DFT-HSE06 gives PdGeTe3 (C2/m) a calculated Eg of 0.66 eV.

DFT-HSE06 gives CsRbZn2Sb2 (P-3m1, No. 164) a calculated Eg of 1.24 eV.

DFT-HSE06 predicts that Cm4Po3S4 (C2/m, No. 12) has a calculated Eg of 1.70 eV.

r2SCAN+rVV10 predicts that Li2TlBiBr6 (R-3, No. 148) has a calculated Eg of 3.13 eV.

HISS gives Ru2N (I41/amd, No. 141) a calculated Eg of 0.00 eV.

r2SCAN+D3 gives Aurivillius-phase SrBi2Nb2O9 (Cmc21, No. 36) a calculated Eg of 2.79 eV. In experiments on it, the band gap is 3.43 eV (powder, UV-visible absorption edge).

LAK gives Ga3AlPAs3 (Amm2, No. 38) (remark: doubtful: the cell may not be fully relaxed) a calculated Eg of 1.55 eV.

DFT (LDA) gives Ni2AuAl4 (R-3m, No. 166) (constrained to the Ni2CuAl4 lattice) a calculated Eg of 0.00 eV.

DFT-PBEsol gives a slab model of the (100) surface of AgZn2GaS4 (film thickness ca. 11 Å, Miller indices {110} referred to the underlying tetragonal lattice) a calculated Eg of 1.41 eV.

DFT-r2SCAN predicts that Zr6PdAl2 (P-62m, No. 189) has a calculated Eg of 0.00 eV.

DFT-HSE06 gives AuAg2In (F222, No. 22) a calculated Eg of 0.00 eV.

DFT-r2SCAN predicts that Ho8CoIn3 (P63mc, No. 186) (remark: 4f levels left out) has a calculated Eg of 0.00 eV.